Calculated properties

## monoclinic Ag₂HgGeTe₂Se₂ [C2]
HSE06 + spin-orbit coupling results
ni at 300 K: 3.5e+14 per cm³
ni at 600 K: 1.1e+17 per cm³
ni at 900 K: 1.1e+18 per cm³

## orthorhombic NbAuLi [Cmme]
PBEsol+DMFT results
largest screened d-shell local moment in the paramagnetic phase: 0.106 μB
highest instantaneous on-site magnetic moment of the d electrons: 1.750 μB
mass enhancement factor: 1.085

## Cu3NiO(PO4)2 [P21/c]
HSE results
calculated direct band gap: 3.62 eV

## tetragonal EuIrAl₄Si₂ [P4/mmm]
r²SCAN results
worst-axis ρ0λ: 35.9 ×10⁻¹⁶ Ω m²

## orthorhombic Na₂CuAlF₇ [Imma]
r²SCAN+U results
closest Al–F contact distance: 1.80 Å
closest Cu–F contact distance: 1.90 Å
closest Na–F contact distance: 2.21 Å

## monoclinic Rb₃YU₂Te₆ [C2/m]
r²SCAN+rVV10 results
net magnetization: 0.50 μB per atom

## LuBi2O4Br [P4/mmm]
HSE results
electronic part of the relative permittivity (εel): 5.14
index of refraction (n): 2.27
Δn: 0.142
sub-gap reflectivity R: 0.150
electronic polarizability αe: 18.9 Å³ per formula unit

## trigonal PtRu₂O₆ [P3̄m1]
r²SCAN results
closest Ru–O contact distance: 1.95 Å
closest Pt–O contact distance: 2.00 Å

## L10 AuCu
r²SCAN results
cell volume per atom: 14.6 A^3/atom
lab value: volume = 14.39 Å³/atom (diffraction)

## rhombohedral TeSeO₆ [R3̄], +1.2% [0001] uniaxial strain
G0W0+BSE results
refractive index at 589 nm including excitonic effects: 2.351

## orthorhombic Lu₂Ni₂In [Cmmm]
r²SCAN results
second-order elastic constant C11: 124 GPa
second-order elastic constant C12: 76.6 GPa
second-order elastic constant C13: 80.3 GPa
second-order elastic constant C22: 158 GPa
second-order elastic constant C23: 55.8 GPa
second-order elastic constant C33: 123 GPa

## monoclinic Y₂BeSi₂ [C2/m]
r²SCAN results
cell volume per atom: 19.0 A^3/atom